A15 GeV₃; PBEsol; lowest zone-centre optic mode frequency (negative when imaginary) 126.3 1/cm; orientation-averaged linear thermal expansion coefficient αL(300 K) 7.736 ×10⁻⁶ K⁻¹; average Grüneisen parameter at room temperature 1.548; molar heat capacity at constant pressure and 300 K 95.92 J/(mol K); entropy (298.15 K) 109.76 J/(mol K) [lab value: standard entropy = 114.4 J/(mol K) (cubic, 298 K)]
tetragonal ordered Cd₀.₇₅Zn₀.₂₅S (P4̄m2); PBEsol; lowest zone-centre optic mode frequency (negative when imaginary) 44.10 1/cm; orientation-averaged linear thermal expansion coefficient αL(300 K) 4.750 ×10⁻⁶ K⁻¹; average Grüneisen parameter at room temperature 0.566; molar heat capacity at constant pressure and 300 K 46.12 J/(mol K); entropy (298.15 K) 69.28 J/(mol K)
wurtzite CSi, at 2 GPa; PBEsol; lowest zone-centre optic mode frequency (negative when imaginary) 253.0 1/cm; orientation-averaged linear thermal expansion coefficient αL(300 K) 2.130 ×10⁻⁶ K⁻¹; in-plane (⊥ c) coefficient of linear thermal expansion at room temperature 2.094 ×10⁻⁶ K⁻¹; linear thermal expansivity along c at room temperature 2.201 ×10⁻⁶ K⁻¹; average Grüneisen parameter at room temperature 0.674; molar heat capacity at constant pressure and 300 K 27.02 J/(mol K) [lab value: CSi (hexagonal, P63mc) at ambient pressure: linear thermal expansion coefficient = 4.5 10⁻⁶/K (in the basal plane, average over temperature); CSi (phase not stated) at ambient pressure: linear thermal expansion coefficient = 4.3 10⁻⁶/K (fibre), Grüneisen parameter = 0.76 (300 K), heat capacity = 26.8 J/(mol K) (ceramic, 298 K, sintered); CSi (α, P63mc) at ambient pressure: linear thermal expansion coefficient = 4.7 10⁻⁶/K (along c)]
InAl2PAs2 (I-4m2); PBEsol; lowest zone-centre optic mode frequency (negative when imaginary) 62.51 1/cm; orientation-averaged linear thermal expansion coefficient αL(300 K) 3.962 ×10⁻⁶ K⁻¹; average Grüneisen parameter at room temperature 0.537; molar heat capacity at constant pressure and 300 K 133.98 J/(mol K); entropy (298.15 K) 176.16 J/(mol K)
half-Heusler PtSbY; PET-OMAD-S (machine-learned potential); lowest zone-centre optic mode frequency (negative when imaginary) 131.1 1/cm; orientation-averaged linear thermal expansion coefficient αL(300 K) 9.216 ×10⁻⁶ K⁻¹; average Grüneisen parameter at room temperature 1.703; molar heat capacity at constant pressure and 300 K 73.17 J/(mol K); entropy (298.15 K) 116.52 J/(mol K)
tetragonal Cd₂Se₃Zn (I4̄m2); PET-OMAD-S (machine-learned potential); lowest zone-centre optic mode frequency (negative when imaginary) 41.49 1/cm; orientation-averaged linear thermal expansion coefficient αL(300 K) 6.036 ×10⁻⁶ K⁻¹; average Grüneisen parameter at room temperature 0.646; molar heat capacity at constant pressure and 300 K 144.24 J/(mol K); entropy (298.15 K) 245.52 J/(mol K)
pyrite-type MgTe2 (Pa-3); PBEsol; lowest zone-centre optic mode frequency (negative when imaginary) 52.91 1/cm; orientation-averaged linear thermal expansion coefficient αL(300 K) 13.12 ×10⁻⁶ K⁻¹; average Grüneisen parameter at room temperature 1.206; molar heat capacity at constant pressure and 300 K 72.75 J/(mol K); entropy (298.15 K) 122.01 J/(mol K)
stannite Cu₂GeSe₄Zn; PBEsol; lowest zone-centre optic mode frequency (negative when imaginary) 60.91 1/cm; orientation-averaged linear thermal expansion coefficient αL(300 K) 7.864 ×10⁻⁶ K⁻¹; average Grüneisen parameter at room temperature 0.899; molar heat capacity at constant pressure and 300 K 190.40 J/(mol K); entropy (298.15 K) 293.84 J/(mol K)
TiSiC2 (P3m1); PBEsol; lowest zone-centre optic mode frequency (negative when imaginary) 200.3 1/cm; orientation-averaged linear thermal expansion coefficient αL(300 K) 2.157 ×10⁻⁶ K⁻¹; average Grüneisen parameter at room temperature 0.479; molar heat capacity at constant pressure and 300 K 64.28 J/(mol K); entropy (298.15 K) 52.12 J/(mol K)
hexagonal close-packed Zn, at 8 GPa; PBEsol; lowest zone-centre optic mode frequency (negative when imaginary) 83.41 1/cm; orientation-averaged linear thermal expansion coefficient αL(300 K) 21.53 ×10⁻⁶ K⁻¹; average Grüneisen parameter at room temperature 2.381; molar heat capacity at constant pressure and 300 K 25.04 J/(mol K); entropy (298.15 K) 37.14 J/(mol K) [lab value: Zn (P63/mmc) at ambient pressure: linear thermal expansion coefficient = 29 10⁻⁶/K (293 to 373 K), Grüneisen parameter = 2.01 (298 K, from measured expansion, compressibility, heat capacity), standard entropy = 41.6 J/(mol K) (298.15 K, evaluated compilation); Zn (hcp, P63/mmc) at ambient pressure: heat capacity = 25.5 J/(mol K) (293 K)]
tetragonal As₃GaIn₂ (I4̄m2); PET-OMAD-S (machine-learned potential); lowest zone-centre optic mode frequency (negative when imaginary) 50.41 1/cm; orientation-averaged linear thermal expansion coefficient αL(300 K) 7.839 ×10⁻⁶ K⁻¹; average Grüneisen parameter at room temperature 0.877; molar heat capacity at constant pressure and 300 K 143.04 J/(mol K); entropy (298.15 K) 227.10 J/(mol K)
rhombohedral BiNaSe₂ (R3̄m); PBEsol; lowest zone-centre optic mode frequency (negative when imaginary) 78.93 1/cm; orientation-averaged linear thermal expansion coefficient αL(300 K) 20.84 ×10⁻⁶ K⁻¹; average Grüneisen parameter at room temperature 1.509; molar heat capacity at constant pressure and 300 K 100.00 J/(mol K); entropy (298.15 K) 172.84 J/(mol K)
CuAl3 (P4/mmm); PET-OMAD-S (machine-learned potential); lowest zone-centre optic mode frequency (negative when imaginary) 99.78 1/cm; orientation-averaged linear thermal expansion coefficient αL(300 K) 18.33 ×10⁻⁶ K⁻¹; in-plane (⊥ c) coefficient of linear thermal expansion at room temperature 33.19 ×10⁻⁶ K⁻¹; linear thermal expansivity along c at room temperature -11.40 ×10⁻⁶ K⁻¹; average Grüneisen parameter at room temperature 1.913; molar heat capacity at constant pressure and 300 K 94.52 J/(mol K)
trigonal C₂MoTa (P3̄m1); PBEsol; lowest zone-centre optic mode frequency (negative when imaginary) 144.4 1/cm; orientation-averaged linear thermal expansion coefficient αL(300 K) 5.940 ×10⁻⁶ K⁻¹; in-plane (⊥ c) coefficient of linear thermal expansion at room temperature 8.106 ×10⁻⁶ K⁻¹; linear thermal expansivity along c at room temperature 1.609 ×10⁻⁶ K⁻¹; average Grüneisen parameter at room temperature 1.953; molar heat capacity at constant pressure and 300 K 79.36 J/(mol K)
rhombohedral NaS₂Y (R3̄m), at 1 GPa; PBEsol; lowest zone-centre optic mode frequency (negative when imaginary) 135.8 1/cm; orientation-averaged linear thermal expansion coefficient αL(300 K) 15.28 ×10⁻⁶ K⁻¹; in-plane (⊥ c) coefficient of linear thermal expansion at room temperature 11.24 ×10⁻⁶ K⁻¹; linear thermal expansivity along c at room temperature 23.37 ×10⁻⁶ K⁻¹; average Grüneisen parameter at room temperature 1.346; molar heat capacity at constant pressure and 300 K 94.12 J/(mol K)
ZrOs2 (P63/mmc); PET-OMAD-S (machine-learned potential); lowest zone-centre optic mode frequency (negative when imaginary) 55.42 1/cm; orientation-averaged linear thermal expansion coefficient αL(300 K) 6.083 ×10⁻⁶ K⁻¹; average Grüneisen parameter at room temperature 1.982; molar heat capacity at constant pressure and 300 K 72.66 J/(mol K); entropy (298.15 K) 112.20 J/(mol K)
fluorite-type Cl₂Sr, at 1 GPa; PET-OMAD-S (machine-learned potential); lowest zone-centre optic mode frequency (negative when imaginary) 149.4 1/cm; orientation-averaged linear thermal expansion coefficient αL(300 K) 21.80 ×10⁻⁶ K⁻¹; average Grüneisen parameter at room temperature 1.845; molar heat capacity at constant pressure and 300 K 74.46 J/(mol K); entropy (298.15 K) 112.32 J/(mol K) [lab value: Cl2Sr (CaF2 type, Fm-3m) at ambient pressure: standard entropy = 27.45 cal/(mol K) (298 K); Cl2Sr (Fm-3m) at ambient pressure: linear thermal expansion coefficient = 24.2 10⁻⁶/K (300 K, cast, smoothed values, fused quartz push-rod dilatometry), heat capacity = 79.19 J/(mol K) (298 K)]
Heusler ScPd2Sn (Fm-3m); PBEsol; lowest zone-centre optic mode frequency (negative when imaginary) 79.53 1/cm; orientation-averaged linear thermal expansion coefficient αL(300 K) 15.05 ×10⁻⁶ K⁻¹; average Grüneisen parameter at room temperature 2.723; molar heat capacity at constant pressure and 300 K 101.04 J/(mol K); entropy (298.15 K) 166.92 J/(mol K)
NbRu2Al (Fm-3m), at 3 GPa; PET-OMAD-S (machine-learned potential); lowest zone-centre optic mode frequency (negative when imaginary) 211.1 1/cm; orientation-averaged linear thermal expansion coefficient αL(300 K) 6.143 ×10⁻⁶ K⁻¹; average Grüneisen parameter at room temperature 1.701; molar heat capacity at constant pressure and 300 K 90.64 J/(mol K); entropy (298.15 K) 100.28 J/(mol K)
half-Heusler GeInLi; PET-OMAD-S (machine-learned potential); lowest zone-centre optic mode frequency (negative when imaginary) 181.5 1/cm; orientation-averaged linear thermal expansion coefficient αL(300 K) 20.10 ×10⁻⁶ K⁻¹; average Grüneisen parameter at room temperature 1.478; molar heat capacity at constant pressure and 300 K 71.88 J/(mol K); entropy (298.15 K) 101.70 J/(mol K)
GaBP2 (R3m); PBEsol; lowest zone-centre optic mode frequency (negative when imaginary) 122.7 1/cm; orientation-averaged linear thermal expansion coefficient αL(300 K) 4.873 ×10⁻⁶ K⁻¹; in-plane (⊥ c) coefficient of linear thermal expansion at room temperature 5.464 ×10⁻⁶ K⁻¹; linear thermal expansivity along c at room temperature 3.691 ×10⁻⁶ K⁻¹; average Grüneisen parameter at room temperature 0.791; molar heat capacity at constant pressure and 300 K 77.16 J/(mol K)
cubic Ga₂LiRu (Fm3̄m); PBEsol; lowest zone-centre optic mode frequency (negative when imaginary) 174.4 1/cm; orientation-averaged linear thermal expansion coefficient αL(300 K) 12.47 ×10⁻⁶ K⁻¹; average Grüneisen parameter at room temperature 1.745; molar heat capacity at constant pressure and 300 K 92.92 J/(mol K); entropy (298.15 K) 124.36 J/(mol K)
KLuS2 (R-3m); PBEsol; lowest zone-centre optic mode frequency (negative when imaginary) 99.81 1/cm; orientation-averaged linear thermal expansion coefficient αL(300 K) 14.67 ×10⁻⁶ K⁻¹; in-plane (⊥ c) coefficient of linear thermal expansion at room temperature 11.96 ×10⁻⁶ K⁻¹; linear thermal expansivity along c at room temperature 20.09 ×10⁻⁶ K⁻¹; average Grüneisen parameter at room temperature 1.336; molar heat capacity at constant pressure and 300 K 95.20 J/(mol K)
Heusler AlHfPd₂ (Fm3̄m), at 4 GPa; PET-OMAD-S (machine-learned potential); lowest zone-centre optic mode frequency (negative when imaginary) 92.31 1/cm; orientation-averaged linear thermal expansion coefficient αL(300 K) 11.47 ×10⁻⁶ K⁻¹; average Grüneisen parameter at room temperature 2.406; molar heat capacity at constant pressure and 300 K 97.40 J/(mol K); entropy (298.15 K) 157.72 J/(mol K) [lab value: AlHfPd2 (cubic Heusler, Fm-3m) at ambient pressure: linear thermal expansion coefficient = 14 10⁻⁶/K (293 to 723 K, high-temperature powder x-ray diffraction)]
L12 Pt₃Sn (Pm3̄m); PBEsol; lowest zone-centre optic mode frequency (negative when imaginary) 91.09 1/cm; orientation-averaged linear thermal expansion coefficient αL(300 K) 11.56 ×10⁻⁶ K⁻¹; average Grüneisen parameter at room temperature 3.177; molar heat capacity at constant pressure and 300 K 101.28 J/(mol K); entropy (298.15 K) 173.92 J/(mol K)
tetragonal MgTe₃Zn₂ (I4̄m2); PET-OMAD-S (machine-learned potential); lowest zone-centre optic mode frequency (negative when imaginary) 47.87 1/cm; orientation-averaged linear thermal expansion coefficient αL(300 K) 9.283 ×10⁻⁶ K⁻¹; average Grüneisen parameter at room temperature 0.908; molar heat capacity at constant pressure and 300 K 144.18 J/(mol K); entropy (298.15 K) 242.64 J/(mol K)
tetragonal AlAs₂Ga₂Sb (I4̄m2); PBEsol; lowest zone-centre optic mode frequency (negative when imaginary) 54.75 1/cm; orientation-averaged linear thermal expansion coefficient αL(300 K) 5.439 ×10⁻⁶ K⁻¹; average Grüneisen parameter at room temperature 0.663; molar heat capacity at constant pressure and 300 K 139.08 J/(mol K); entropy (298.15 K) 200.10 J/(mol K)
BeZn2S3 (P3m1); PET-OMAD-S (machine-learned potential); lowest zone-centre optic mode frequency (negative when imaginary) 65.23 1/cm; orientation-averaged linear thermal expansion coefficient αL(300 K) 6.852 ×10⁻⁶ K⁻¹; in-plane (⊥ c) coefficient of linear thermal expansion at room temperature 6.750 ×10⁻⁶ K⁻¹; linear thermal expansivity along c at room temperature 7.056 ×10⁻⁶ K⁻¹; average Grüneisen parameter at room temperature 0.823; molar heat capacity at constant pressure and 300 K 128.52 J/(mol K)
β-Li₃N; PET-OMAD-S (machine-learned potential); lowest zone-centre optic mode frequency (negative when imaginary) 238.1 1/cm; orientation-averaged linear thermal expansion coefficient αL(300 K) 24.45 ×10⁻⁶ K⁻¹; in-plane (⊥ c) coefficient of linear thermal expansion at room temperature 25.61 ×10⁻⁶ K⁻¹; linear thermal expansivity along c at room temperature 22.11 ×10⁻⁶ K⁻¹; average Grüneisen parameter at room temperature 1.460; molar heat capacity at constant pressure and 300 K 73.68 J/(mol K) [lab value: Li3N (C32, P6/mmm): heat capacity = 77.74 J/(mol K) (298 K)]
hexagonal Pd₅Sr (P6/mmm); PBEsol; lowest zone-centre optic mode frequency (negative when imaginary) 64.34 1/cm; orientation-averaged linear thermal expansion coefficient αL(300 K) 10.89 ×10⁻⁶ K⁻¹; average Grüneisen parameter at room temperature 1.855; molar heat capacity at constant pressure and 300 K 150.12 J/(mol K); entropy (298.15 K) 236.88 J/(mol K)
CaCl2 (Fm-3m); PBEsol; lowest zone-centre optic mode frequency (negative when imaginary) 158.8 1/cm; orientation-averaged linear thermal expansion coefficient αL(300 K) 26.30 ×10⁻⁶ K⁻¹; average Grüneisen parameter at room temperature 2.110; molar heat capacity at constant pressure and 300 K 74.85 J/(mol K); entropy (298.15 K) 106.05 J/(mol K) [lab value: CaCl2 (Pnnm): linear thermal expansion coefficient = 22.3 10⁻⁶/K (300 to 463 K), heat capacity = 72.59 J/(mol K), standard entropy = 104.6 J/(mol K)]
WC-type ZrS (P-6m2); PET-OMAD-S (machine-learned potential); lowest zone-centre optic mode frequency (negative when imaginary) 320.8 1/cm; orientation-averaged linear thermal expansion coefficient αL(300 K) 7.358 ×10⁻⁶ K⁻¹; average Grüneisen parameter at room temperature 1.447; molar heat capacity at constant pressure and 300 K 44.62 J/(mol K); entropy (298.15 K) 48.04 J/(mol K)